Simulation summary

PBEsol+DMFT run on intermetallic RhNi₂Mg₃ [P4/mmm] finished: linear specific heat coefficient γ = 6.552 mJ/(mol K²)
PBEsol+DMFT run on Cu₂C₃S₃ [P1̄], external pressure of 6 GPa finished: linear specific heat coefficient γ = 5.592 mJ/(mol K²)
PBEsol+DMFT run on chromium tantalum carbide CrTaC₂ [P4/mmm], (110) surface plane, d_slab = 6.5 Å finished: linear specific heat coefficient γ = 18.812 mJ/(mol K²)
PBEsol+DMFT run on TiNb₂CN₂ [Cm] finished: linear specific heat coefficient γ = 10.014 mJ/(mol K²)
PBEsol+DMFT run on molybdenum phosphide MoP [P6̄m2], +3% shear deformation between [0001] and [112̄0] finished: linear specific heat coefficient γ = 1.996 mJ/(mol K²); vs experimental value: MoP (P-6m2): Sommerfeld coefficient 2.38 mJ/(mol K²) (from the heat capacity, on a single crystal)
PBEsol+DMFT run on intermetallic CoNi₂Li [P4/mmm] finished: linear specific heat coefficient γ = 60.80 mJ/(mol K²)
PBEsol+DMFT run on cobalt gallium selenide Co₂Ga₂Se₅ [P3̄m1], external pressure of 1.5 GPa finished: linear specific heat coefficient γ = 43.569 mJ/(mol K²)
PBEsol+DMFT run on intermetallic RhIr [P3̄m1] finished: linear specific heat coefficient γ = 7.638 mJ/(mol K²)